DFT results

[r2SCAN] ZnTi6Se2 in No. 189: ρλ figure of merit along the worst transport axis = 40.2 ×10⁻¹⁶ Ω m²
[r2SCAN+rVV10] Pt2La2Te in No. 127: K0 = 89 GPa
[r2SCAN] barium rhenium hydride in No. 194: modulus of rigidity = 18.9 GPa, E = 47.8 GPa, Poisson coefficient = 0.27, density = 4.88 g cm⁻³, bulk modulus −V(∂P/∂V) = 33.4 GPa, Ranganathan–Ostoja-Starzewski anisotropy index = 0.20 [lab value: density 4.86 g/cm³, bulk modulus 23.9 GPa (powder, X-ray diffraction in a diamond anvil cell to 33 GPa)]
[r2SCAN] Ni5ScSb in No. 123: average Bader volume per Sc atom = 9.3 Å^3, average Bader volume per Ni atom = 13.5 Å^3, average Bader volume per Sb atom = 19.9 Å^3